Calculated properties

- Ge2Cl3F (Cm): an independent-particle absorption spectrum (r2SCAN+rVV10, shifted to HSE06's gap) 589 nm birefringence 2.150, n(589 nm) 2.76, calculated blueshift of the optical absorption onset from the electronic band gap 0.23 eV
- SrSO4 (Cmcm): HSE06 calculated direct gap Eg^dir 7.99 eV, mass density 3.45 g cm⁻³, decomposition energy (negative if stable) -305 meV per atom; vs experiment: SrSO4 (celestite, Pnma): density 3.97 g/cm³ (given as specific gravity)
- hexagonal CdS: PBE formation energy per atom -0.66 eV per atom; vs experiment: formation enthalpy -162 kJ/mol (α (hexagonal), 298 K)
- ScIn3N4 (Pm-3m): WC (remark: doubtful: it includes the strain energy of another functional's geometry) alloy formation enthalpy from the Fm-3m parent compounds ScN and InN 61.77 meV per atom
- Ag2NiO2 (P-3m1): PBEsol net spin moment 0.00 μB per atom
- ScIrSi3 (I4mm): PBEsol elastic stiffness c33 258.8 GPa, elastic stiffness c44 41.29 GPa, ħω_p (directional average) 3.890 eV, free-carrier plasma energy in the ab plane 4.026 eV, c-axis Drude plasma frequency 3.603 eV, orientation-averaged ρλ product 19.39 10⁻¹⁶ Ω m²
- NaCl-type SrO, at 12 GPa: PBE ν_VRH 0.283, polycrystalline longitudinal elastic wave velocity vl 6.441 km s⁻¹, transverse elastic wave velocity in the polycrystal 3.541 km s⁻¹, Debye temperature (elastic) 469.3 K; vs experiment: SrO (Fm-3m) at ambient pressure: longitudinal speed of sound 5.761 km/s (240 K, Hill average of single-crystal elastic constants); SrO (rock salt, Fm-3m) at ambient pressure: Poisson's ratio 0.212 (single crystal, 300 K, Hill average from single-crystal constants, ultrasonic pulse), transverse speed of sound 3.43 km/s (polycrystal), Debye temperature 438.5 K (296 K, from elastic constants, Hill average of single-crystal elastic constants, ultrasonic pulse)
- NaBaPo3 (Cmcm): r2SCAN+rVV10 formation energy per atom -0.96 eV per atom
- SnGeF4 (P21): optB86b-vdW formation energy per atom -2.27 eV per atom
- Nb2BeGe (P21/m): r2SCAN with the coupling to phonons electronic specific heat coefficient γ calculated with r2SCAN 2.50 mJ/(mol K²)
- AlB2-type MoB2, on the lattice of NbB2: rev-vdW-DF2 calculated energy gap 0.00 eV; vs experiment: unstrained MoB2 (hexagonal, P6/mmm): band gap 0 eV (metallic, no gap)
- body-centered cubic Li, started as I-43d: r²SCAN intrinsic resistivity at 300 K 9.9 μΩ-cm; vs experiment: resistivity 8.55 μΩ cm (DC)
- ScPO4 (P6422): r²SCAN mass density 3.09 g cm⁻³, cohesive energy Ec 6.19 eV per atom; vs experiment: ScPO4 (pretulite, I41/amd): density 3.71 g/cm³ (calculated from X-ray cell)
- Ba3CdF8 (Pm-3m): LDA (remark: doubtful: the cell and its end members may not have kept one structure) alloy formation enthalpy from the Fm-3m parent compounds CdF2 and BaF2 54.35 meV per atom
- CaInN (P63mc): r2SCAN+rVV10 calculated energy gap 1.27 eV
- Os (P63/mmc): PBEsol Debye temperature (elastic) 482.1 K; vs experiment: Debye temperature 500 K (compiled low-temperature limit)
- Mn3Co2ZnSb3 (Imm2): r²SCAN mass density 7.45 g cm⁻³, decomposition energy (negative if stable) 69 meV per atom, cohesive energy Ec 3.26 eV per atom, density of states at the Fermi energy 0.30 per eV per atom
- HfZnPN (R-3m): r²SCAN formation energy per atom -1.08 eV per atom
- NbRuAl2 (I-4m2): PET-OMat-S (machine-learned potential) (remark: without LO-TO splitting) top zone-centre optical mode 348 cm⁻¹
- GaBNP (P3m1), +3.6% biaxial strain in the (0001) plane: PBE (remark: doubtful: the gap is so narrow that the bands may be inverted) electron effective mass 0.20 mₑ
- Na2SbBr4 (I4/mmm): r2SCAN+rVV10, for the best-conducting or the mean polarisation lowest plasmon energy (best-conducting or mean polarization) 2.52 eV
- Na2PtC2 (P-3m1): HSE06 HSE06 bulk modulus 53 GPa, HSE06 shear modulus G 25 GPa, modulus of elasticity (HSE06) 65 GPa
- TaMo3 (P4/mmm): PBE formation energy per atom -0.12 eV per atom
- 40% GaSe-alloyed InSe:Cd (N_Cd = 10^16.7 cm⁻³, T_growth = 650 °C, anion share = 0.89): HSE06 defect energies in mass action (remark: in holes, at the solubility limit) log₁₀(doping limit/cm⁻³) 16.23